formula, space group, case, method, result, measured
Rb2SrPaTe4, #10, -, r²SCAN+rVV10, magnetization M 0.0 μ_B/atom, -
orthorhombic BaAu2P4 (111) on orthorhombic Sb2S3 (100), -, -, r²SCAN+rVV10, smallest cross-interface atomic separation 2.35 Å, -
AlBNP, #26, (100) in-plane biaxial strain of +1.5%, DFT-PBEsol, average volume per atom 12 Å^3/atom, -
YInSeS, #187, hole carriers, HSE06 with spin–orbit coupling, maximum PF/τ at 300 K 2.5 ×10¹⁰ W/(m K² s); maximum PF/τ at 600 K 6.4 ×10¹⁰ W/(m K² s); maximum PF/τ at 900 K 10 ×10¹⁰ W/(m K² s), -
LaPdAuSn2, #11, -, DFT-r2SCAN, Fermi-level density of states 0.37 per eV per atom, -
half-Heusler YPtSb, -, -, DFT-r2SCAN, maximum phonon frequency 205 cm⁻¹; highest LO phonon frequency at Γ 187 cm⁻¹; centroid of the phonon DOS 129 cm⁻¹; Debye temperature from the mean phonon frequency 248 K; maximum phonon gap width Δω_max 27 cm⁻¹; zero-point energy 24.1 meV per atom, "Debye temperature = 283 K (polycrystal, 92.4% dense, from elastic constants, from ultrasonic pulse-echo speeds of sound)"
La3Rh2CuIn3, #189, -, DFT-r2SCAN, first-neighbor distance r(Cu–In) 2.77 Å; first-neighbor distance r(Rh–In) 2.94 Å; first-neighbor distance r(La–Rh) 3.09 Å, -
Zr4GeSi3, Pm, -, DFT-r2SCAN, average Zr Bader charge 1.34 e; average Ge Bader charge -1.36 e; average Si Bader charge -1.34 e, -